Calculated properties

Formula & Symmetry & Case & observed & Theory & Result \\
\hline
CuGa$_2$AsTe$_2$ & I$\bar{4}$m2, No. 119 & - & - & HSE06 with spin-orbit coupling where it matters, over all directions & m$_e$* 0.08 m0 \\
Sn$_2$TaS$_2$ (tin tantalum sulfide) & P6$_3$/mmc, No. 194 & - & - & r2SCAN+rVV10 & Re(ε) at 633 nm -4.4; ε$_2$ at 633 nm 11 \\
Ba2Rh3PtSn4 & P-4m2 & 119Sn Mössbauer spectrum & - & r2SCAN meta-GGA & mean isomer shift δ with respect to CaSnO$_3$ or SnO$_2$ 1.83 mm/s \\
Nb$_3$NiAl$_2$N (niobium nickel aluminum nitride) & Fd$\bar{3}$m, No. 227 & - & - & r2SCAN meta-GGA & C$_{abs}$/V of a small sphere in water (400–700 nm) 14 μm²/μm³; C$_{abs}$/V of a small sphere in water (700–1350 nm) 4.8 μm²/μm³ \\
RbSc$_5$Te$_8$ (rubidium scandium telluride) & C2/m, No. 12 & at 600 K & - & r2SCAN+rVV10 & median mean free path (MFP) of heat-conducting phonons 4.2 nm; κ-weighted median phonon speed 1.5 km/s; median lifetime of heat-carrying phonons 3.0 ps \\
C$_{10}$H$_{16}$Cl$_2$N$_4$ & C2/c, No. 15 & - & - & r2SCAN+rVV10 & elastic stiffness C11 19.0 GPa; elastic stiffness C12 11.1 GPa; elastic stiffness C13 11.1 GPa; elastic stiffness C22 17.9 GPa; elastic stiffness C23 9.3 GPa; elastic stiffness C33 45.5 GPa \\
cubic YOF & F$\bar{4}$3m, No. 216 & conduction electrons & - & r2SCAN with spin–orbit coupling & thermoelectric power (TEP) at room temperature with doping of 1e+18 per cubic centimetre -683 μV K⁻¹; thermoelectric power (TEP) at room temperature with doping of 1e+19 per cubic centimetre -485 μV K⁻¹; thermoelectric power (TEP) at room temperature with doping of 1e+20 per cubic centimetre -289 μV K⁻¹; thermoelectric power (TEP) at room temperature with doping of 1e+21 per cubic centimetre -118 μV K⁻¹ \\
BaTi$_2$O$_5$ (barium titanium oxide) & C2, No. 5 & - & volume = 12.70 Å³/atom (293 K, diffraction) & r2SCAN meta-GGA & volume per atom 12.8 Å³ per atom \\